Laboratory data

Tl2Ba2CaCu2O8 (Tl-2212, I4/mmm, 30 atoms per cell, polycrystal, powder X-ray diffraction) by measurement -> volume of the unit cell 435.6 Å³
YSi2 (P6/mmm, 3 atoms per cell, diffraction) by measurement -> volume of the unit cell 53.14 Å³
LiGaGeO4 (R-3, hexagonal axes, 126 atoms per cell, diffraction) by measurement -> volume of the unit cell 1564 Å³
Nd (β (bcc), Im-3m, 2 atoms per cell) by measurement -> volume of the unit cell 70.44 Å³
YbAgCu4 (AuBe5 type, F-43m, 24 atoms per cell) by measurement -> volume of the unit cell 353.3 Å³
ZnH6C4O4 (P21/c, Z = 4, 293 K, diffraction) by measurement -> volume of the unit cell 662.1 Å³
EuCuO2 (R-3m, hexagonal axes, Z = 3, diffraction) by measurement -> volume of the unit cell 194.8 Å³
NaErO2 (C2/c, Z = 8, diffraction) by measurement -> volume of the unit cell 430.9 Å³
LaPdP (Ni2In type, P63/mmc, 6 atoms per cell) by measurement -> volume of the unit cell 124.8 Å³
TbTc2 (MgZn2 type (C14), P63/mmc, Z = 4) by measurement -> volume of the unit cell 221.3 Å³
Pd17Se15 (Pm-3m, 64 atoms per cell, diffraction) by measurement -> volume of the unit cell 1193 Å³
Cr2O3 (R-3c, hexagonal axes, 30 atoms per cell) by measurement -> volume of the unit cell 284.4 Å³
Tl2Ba2Ca2Cu3O10 (tetragonal, I4/mmm, 38 atoms per cell, oxygen content 10-x) by measurement -> volume of the unit cell 529.6 Å³
MnSb (P63/mmc, 4 atoms per cell, powder XRD) by measurement -> volume of the unit cell 85.87 Å³
BaPtAs (SrSi2-type derivative, P213, 12 atoms per cell) by measurement -> volume of the unit cell 302.9 Å³
Cu2ZnGeSe4 (stannite, I-42m, Z = 2, 300 K) by measurement -> volume of the unit cell 349.6 Å³
LaPb3 (Pm-3m, 4 atoms per cell, diffraction) by measurement -> volume of the unit cell 118.1 Å³
CrSi2 (P6422, Z = 3, polycrystal, X-ray diffraction) by measurement -> volume of the unit cell 108.3 Å³
C8H16Au2N8Zn (C2/m, 70 atoms per cell, 200 K, diffraction) by measurement -> volume of the unit cell 768.4 Å³
UN (Fm-3m, Z = 4) by measurement -> volume of the unit cell 116.9 Å³
SrF2 (fluorite, Fm-3m, 12 atoms per cell) by measurement -> volume of the unit cell 193.2 Å³
SnSe (Pnma, Z = 4, powder XRD) by measurement -> volume of the unit cell 212.5 Å³
SrAg5 (alloy, P6/mmm, 6 atoms per cell) by measurement -> volume of the unit cell 127.8 Å³
YB12 (UB12 type, Fm-3m, 52 atoms per cell) by measurement -> volume of the unit cell 422 Å³
Ba2Zn7F18 (P-1, 27 atoms per cell, diffraction) by measurement -> volume of the unit cell 342.3 Å³
NaTaF6 (Fm-3m, Z = 4, powder X-ray diffraction) by measurement -> volume of the unit cell 567.7 Å³
KRb2BiF6 (Fm-3m, 40 atoms per cell, diffraction) by measurement -> volume of the unit cell 822.4 Å³
LuS (NaCl type, Fm-3m, Z = 4, 298 K) by measurement -> volume of the unit cell 153.6 Å³
C3H4ON6 (P21/c, Z = 4, 200 K, diffraction) by measurement -> volume of the unit cell 565.1 Å³
UNi7B4O16 (Pnnm, 56 atoms per cell, diffraction) by measurement -> volume of the unit cell 532.9 Å³
Tm (hexagonal, P63/mmc, 2 atoms per cell) by measurement -> volume of the unit cell 60.34 Å³
CdGa2Te4 (defect chalcopyrite, I-4, Z = 2, 298 K) by measurement -> volume of the unit cell 438.4 Å³